{"compound": "strontium zinc oxide (SrZnO2)", "space_group": "Pnma, no. 62", "method": "r2SCANh", "average volume per atom [A^3/atom]": 13.7, "observed": "volume 13.90 Å³/atom (diffraction)"}
{"compound": "3R-MoSe2", "space_group": "R3m", "system": "+2% uniaxial strain along [0001]", "method": "GFN1-xTB (tight binding)", "remark": "doubtful: it relaxed to a cell whose proportions differ from the given one's by over 8%", "average volume per atom [A^3/atom]": 20.5}
{"compound": "Hf4RhIn", "space_group": "P4/mmm", "method": "PET-MAD-S 1.6 (machine-learned potential)", "average volume per atom [A^3/atom]": 20.4}
{"compound": "LaY2AlN", "space_group": "P4/mmm, no. 123", "method": "r²SCAN", "average volume per atom [A^3/atom]": 23.4}
{"compound": "Si2Ge", "space_group": "P63/mmc, no. 194", "method": "r²SCAN", "average volume per atom [A^3/atom]": 16.1}
{"compound": "silver selenate (Ag2SeO4)", "space_group": "I-42m, no. 121", "method": "r²SCAN", "average volume per atom [A^3/atom]": 15.9, "observed": "Ag2SeO4 (Fddd): volume 14.60 Å³/atom (diffraction)"}
{"compound": "MnAuZn", "space_group": "P-62m, no. 189", "method": "r²SCAN", "average volume per atom [A^3/atom]": 15.9}
{"compound": "bismuthyl nitrate (BiO(NO3))", "space_group": "P-1, no. 2", "method": "optB86b-vdW", "average volume per atom [A^3/atom]": 13.9}
{"compound": "MgZn5Se2Te4", "space_group": "P3m1, no. 156", "system": "[1-100] axis strained uniaxially by +1.5%", "method": "HSE", "average volume per atom [A^3/atom]": 27.9}
{"compound": "Co2PtPdCu2", "space_group": "P-4m2, no. 115", "method": "MACE-MPA-0 (machine-learned potential)", "average volume per atom [A^3/atom]": 15.4}
{"compound": "beta-lead dioxide", "space_group": "P42/mnm, no. 136", "method": "SCAN+rVV10", "average volume per atom [A^3/atom]": 14.0, "observed": "volume 13.88 Å³/atom (diffraction)"}
{"compound": "orthorhombic cesium lead bromide", "space_group": "Pnma, no. 62", "method": "r2SCANh", "average volume per atom [A^3/atom]": 40.5, "observed": "volume 39.66 Å³/atom (293 K, diffraction)"}
{"compound": "Ba3SeS2", "space_group": "C2/c, no. 15", "method": "r2SCAN+rVV10", "average volume per atom [A^3/atom]": 33.8}
{"compound": "Ba2Mg2P2O", "space_group": "I4/mmm", "method": "GGA-PBEsol", "average volume per atom [A^3/atom]": 21.9}
{"compound": "LiMgWF6", "space_group": "P-31c, no. 163", "method": "r2SCAN+U", "average volume per atom [A^3/atom]": 11.7}
{"compound": "zinc aluminate spinel", "method": "HSE", "average volume per atom [A^3/atom]": 9.4, "observed": "volume 9.46 Å³/atom (diffraction)"}
{"compound": "Rh4NiZn", "space_group": "C2/m, no. 12", "method": "r2SCAN+rVV10", "average volume per atom [A^3/atom]": 13.0}
{"compound": "LiFeSe2", "space_group": "P1", "method": "r2SCAN+rVV10", "average volume per atom [A^3/atom]": 22.7}
{"compound": "KTlAgF6", "space_group": "C2, no. 5", "method": "r²SCAN", "average volume per atom [A^3/atom]": 18.3}
{"compound": "In2Ga2BN5", "space_group": "I-4m2, no. 119", "method": "GFN1-xTB (tight binding)", "average volume per atom [A^3/atom]": 12.6}
{"compound": "Zr2MnZn", "space_group": "P4/mmm", "system": "at 7.5 GPa", "method": "r2SCAN+rVV10", "average volume per atom [A^3/atom]": 16.2}
{"compound": "Na4Mn3CrSe8", "space_group": "R-3m, no. 166", "method": "r²SCAN", "average volume per atom [A^3/atom]": 21.2}
{"compound": "AlSiCN", "space_group": "P3m1, no. 156", "system": "ε_biax = +1.2% in the (0001) plane", "method": "CHGNet 0.3.0+D3(BJ) (machine-learned potential)", "average volume per atom [A^3/atom]": 10.5}
{"compound": "AcAu3", "space_group": "P63/mmc", "method": "r²SCAN", "average volume per atom [A^3/atom]": 24.3}